PBE run on rhombohedral Li2MgMn3O8 (space group No. 166), neutral Li vacancy (VLi), calculated in a cell of 56 atoms finished: net magnetic moment of the simulation cell (spin only) = 35 μB, maximum local spin moment = 2.456 μB
r2SCAN run on high-pressure hexagonal lithium carbonate finished: mean atomic volume = 8 A^3/atom [experiment: Li2CO3 (C2/c): volume = 9.74 Å³/atom (diffraction)]
r2SCAN run on cubic TlReCl6 (space group No. 216) finished: G = 4 GPa, elastic modulus (E) = 10 GPa
r2SCAN+D4 run on NbSiSeBr7 (space group C2) finished: mean atomic volume = 32 A^3/atom